Computed values

[r2SCAN] Pd2VAl [P4/mmm, tetragonal]: absorption of a small sphere in water (400 to 700 nm) = 15 μm²/μm³, absorption of a small sphere in water (700 to 1350 nm) = 5.0 μm²/μm³
[r2SCAN with HSE06 band edges] Ca2SnO4 [Pbam, orthorhombic], substitutional Al on the Sn site (AlSn), defect formation energy minimized over growth conditions: formation energy with Fermi level at valence band top (charge +2) = 0.69 eV, formation energy with Fermi level at valence band top (charge +1) = 1.30 eV, formation energy with Fermi level at valence band top (charge 0) = 2.19 eV, formation energy with Fermi level at valence band top (charge -1) = 3.40 eV
[r2SCAN+rVV10] CsHIF [Cm, monoclinic]: electrons per atom (filled shells, Cs 5p) = 6.0, band centre from the valence band top (filled shells, Cs 5p) = -6.76 eV, electrons per atom (filled shells, H 1s) = 0.4, band centre from the valence band top (filled shells, H 1s) = -7.24 eV, electrons per atom (filled shells, I 5p) = 5.7, band centre from the valence band top (filled shells, I 5p) = -0.44 eV
[r2SCAN+U] MnAlGeO5 [Pnnm, orthorhombic]: elastic constant (C44) = 64.2 GPa, elastic constant (C55) = 49.8 GPa, elastic constant (C66) = 90.2 GPa
[WC] ordered Rb1.5K0.5S [P-4m2, tetragonal]: hole mass (harmonic mean over directions) = 2.529 m_e
[r2SCAN] Li2CoSnS4 [Pc]: lattice constant a = 6.369 Å, lattice constant b = 6.708 Å, lattice constant c = 10.18 Å
[r2SCAN with spin–orbit coupling] K2ZnTe2 [Ibam, orthorhombic], conduction electrons: Seebeck coefficient at 300 K (doping 1e+18 per cm³) = -498 μV/K, Seebeck coefficient at 300 K (doping 1e+19 per cm³) = -301 μV/K, Seebeck coefficient at 300 K (doping 1e+20 per cm³) = -122 μV/K, Seebeck coefficient at 300 K (doping 1e+21 per cm³) = -42 μV/K
[r2SCAN] Sc3CoGe2 [Pnma, orthorhombic]: formation energy = -0.74 eV/atom
[r2SCAN] Y3Cu4Zn2 [C2/m, monoclinic], (1 1 0)-oriented surface, 3.9 Å thin film: mean distance to the nearest neighbour = 2.574 Å, distance between the film's outermost nuclei = 2.971 Å, shortest distance between two atoms = 2.478 Å
[r2SCAN] Pd8Zn2In [Immm, orthorhombic]: electrons per atom (filled shells, Pd 4d) = 9.4, band centre from the Fermi level (filled shells, Pd 4d) = -2.42 eV, electrons per atom (filled shells, Zn 3d) = 10, band centre from the Fermi level (filled shells, Zn 3d) = -6.89 eV, electrons per atom (filled shells, In 5s) = 1.1, band centre from the Fermi level (filled shells, In 5s) = -6.22 eV
[r2SCAN] CuCoPtS4 [Imma, orthorhombic]: distance to the next valence band = 0.01 eV
[r2SCAN] La2PdAl3 [P63/mmc, hexagonal]: volume = 21.5 Å³/atom
[r2SCAN with spin–orbit coupling] FeNiRh4In2 [P4/mmm, tetragonal]: spin magnetisation = 0.63 T
[r2SCAN+rVV10] PdBi2 [I4/mmm, tetragonal] (remark: without LO-TO splitting): highest zone-center phonon = 101 cm-1
[r2SCAN] Sc2Rh6B [Fm-3m, cubic]: resistivity at 300 K of a square wire 8 nm wide in r2SCAN, with any correction for spin-orbit coupling = 22.7 μΩ cm, Drude lifetime of the electrons at 300 K in r2SCAN, with any correction for spin-orbit coupling = 14.8 fs, phonon-limited resistivity at 77 K by Ziman's formula in r2SCAN, with any correction for spin-orbit coupling = 1.64 μΩ cm, plasma energy in r2SCAN, with any correction for spin-orbit coupling = 5.29 eV, rise of the phonon-limited resistivity with temperature at 300 K in r2SCAN, with any correction for spin-orbit coupling = 0.371 % per K, ratio of the highest to the lowest resistivity by direction in r2SCAN, with any correction for spin-orbit coupling = 1.00
[r2SCAN] α-K2AgF4: magnetic moment = 0.14 μB/atom
[r2SCAN] SrPtSn [Pnma]: states at the Fermi level per eV per atom of its element (Sr 4d) = 0.29, states at the Fermi level per eV per atom of its element (Pt 5d) = 0.20, states at the Fermi level per eV per atom of its element (Sn 5s) = 0.039, states at the Fermi level per eV per atom of its element (Sn 5p) = 0.50
[r2SCAN+rVV10] Ga2SiTe [I-42d]: bulk over shear modulus = 1.66, longitudinal sound speed = 4.72 km/s, transverse sound speed = 2.73 km/s, mean sound speed = 3.03 km/s, Debye temperature = 306 K, minimum lattice thermal conductivity = 0.65 W/(m K)
[PET-MAD-S 1.6 (machine-learned potential)] Ca3SiO [Pnma, orthorhombic], biaxial ε∥ = +1%, (010) plane: volume = 21.1 Å³/atom [lab value: unstrained Ca3SiO (Pnma): volume 20.98 Å³/atom (diffraction)]
[r2SCAN with spin–orbit coupling] BaMg2O3 [Immm, orthorhombic], hole carriers: highest power factor over relaxation time (300 K) = 14 ×10¹⁰ W/(m K² s), highest power factor over relaxation time (600 K) = 43 ×10¹⁰ W/(m K² s), highest power factor over relaxation time (900 K) = 70 ×10¹⁰ W/(m K² s)
[DD-RSH-CAM] Ba3Si4P6 [P21/m], Se on P's site, site 2e at 0.1 0.25 0.41: transition level above valence band (+1/0) = 1.13 eV, transition level below conduction band (+1/0) = 0.00 eV
[r2SCAN] LaAg2GeSi [I4mm, tetragonal]: field gradient Vzz (Ge) = 4.44 ×10²¹ V/m², field gradient's asymmetry (Ge) = 0.00, quadrupole coupling size (Ge) = 21.0 MHz, highest NQR line (Ge) = 3.51 MHz, field gradient Vzz (Si) = 1.91 ×10²¹ V/m², field gradient's asymmetry (Si) = 0.00
[r2SCAN] Ba5Mg3 [P4/mmm, tetragonal]: shear modulus = 9.0 GPa, Young's modulus = 21.8 GPa, Poisson ratio = 0.22, density = 3.23 g/cm³, hydrostatic bulk modulus = 12.7 GPa, universal anisotropy index = 0.34
[r2SCAN] La2Pt4AuGa3 [P-4m2, tetragonal]: interband ε2 (3 eV) = 12, interband ε2 (5 eV) = 7.8